Simulation summary

2H-SnS2 [P-3m1]
functional: DFT (LDA)
calculated band-gap energy: 1.04 eV
experiment: band gap 2.22 eV (CdI2 type, single crystal, 300 K, indirect, allowed transitions, optical absorption)

TaPt2 [I4/mmm]
functional: DFT-r2SCAN
calculated band-gap energy: 0.00 eV

rock-salt lanthanum monoselenide, biaxially strained by +1.5% in the (001) plane, cell otherwise fixed
functional: DFT-PBE
calculated band-gap energy: 0.00 eV
experiment: unstrained LaSe (NaCl type, Fm-3m): band gap 0 eV (a metal, no gap)

Li4AlH3O2 [R-3m]
functional: DFT-HSE06
calculated band-gap energy: 4.70 eV

anti-K2NiF4-type Ba4Sb2O
functional: DFT-HSE06
calculated band-gap energy: 1.19 eV

Ti2ReB2 [P4/mbm]
functional: DFT-PBE
calculated band-gap energy: 0.00 eV

In [I4/mmm], +1.2% uniaxial strain along [100]
functional: DFT-r2SCAN
calculated band-gap energy: 0.00 eV
experiment: unstrained In (I4/mmm): band gap 0 eV (a metal, no gap)

bismuth antimonide(11-20) surface [R3m], 11.2 Å slab
functional: revPBE
calculated band-gap energy: 0.17 eV

Ba3Cd2As4 [C2/m]
functional: DFT-HSE06
calculated band-gap energy: 0.00 eV

hexagonal trilithium phosphide [P6_3/mmc], (11-20) in-plane biaxial strain of -1%
functional: HSEsol
calculated band-gap energy: 1.20 eV

TiHfSiGe [Cmm2]
functional: DFT-PBEsol
calculated band-gap energy: 0.00 eV

La5Pt2Te [I4/mcm]
functional: DFT-PBE
calculated band-gap energy: 0.00 eV

lithium zinc phosphide [F-43m], -1.5% [001] uniaxial strain, lateral dimensions fixed
functional: GW (G0W0 from PBEsol)
calculated band-gap energy: 1.64 eV
experiment: unstrained LiZnP (F-43m): band gap 2.04 eV (optical measurement at room temperature)

RbAgCdSe2 [I-4m2]
functional: DFT-HSE06
calculated band-gap energy: 1.59 eV

rock-salt zirconium(IV) carbide
functional: rSCAN
calculated band-gap energy: 0.00 eV

cobaltous iodide, nanosheet, in the unit cell of FeI2
functional: DFT-r2SCAN
calculated band-gap energy: 1.00 eV

PrAgCl4 [P3]
functional: DFT-HSE06
remark: 4f levels left out
calculated band-gap energy: 4.87 eV

Na2Al2Si3O10 [P-1]
functional: DFT-HSE06
calculated band-gap energy: 6.79 eV

AlB3P4 [P-43m]
functional: DFT-HSE06
calculated band-gap energy: 1.75 eV

CsYCdSe3 [R3m]
functional: DFT-HSE06
calculated band-gap energy: 2.60 eV
experiment: CsYCdSe3 (Cmcm): optical gap 2.54 eV (for light along the 11.1 Å axis, at an unstated temperature, by optical absorption, on a single crystal)

Sb2STe2 [P3m1], biaxially strained by -3.6% in the (0001) plane, cell otherwise fixed
functional: PBE+D3(BJ)
calculated band-gap energy: 0.00 eV

Nb2BAs [P6_3/mmc], in the unit cell of Nb2CAs
functional: rSCAN
calculated band-gap energy: 0.00 eV

CaNiCl3 [Pm-3m]
functional: WC
calculated band-gap energy: 0.00 eV

YAg2BiSe4 [C2/m]
functional: DFT-HSE06
calculated band-gap energy: 1.25 eV

titanium orthosilicate [I-4], in the unit cell of GeSiO4
functional: LAK
calculated band-gap energy: 4.99 eV

K2HgSnS4 [I-42m]
functional: HSEsol
calculated band-gap energy: 2.96 eV

ScRuP [Pnma]
functional: r2SCAN+rVV10
calculated band-gap energy: 0.00 eV

Li6NiZn2Si3 [Imm2]
functional: DFT-r2SCAN
calculated band-gap energy: 0.00 eV

NaLaMg7As6 [P312]
functional: DFT-HSE06
calculated band-gap energy: 1.49 eV

KBa2SbO [P4/mmm]
functional: DFT-HSE06
calculated band-gap energy: 0.83 eV

Mg3WO6 [R3]
functional: DFT-r2SCAN
calculated band-gap energy: 3.76 eV

CdO [Fm-3m], +1.5% biaxial strain in the (111) plane, other dimensions held
functional: DFT (LDA)
calculated band-gap energy: 0.00 eV
experiment: unstrained CdO (rocksalt, Fm-3m): band gap 0.84 eV (300 K, indirect)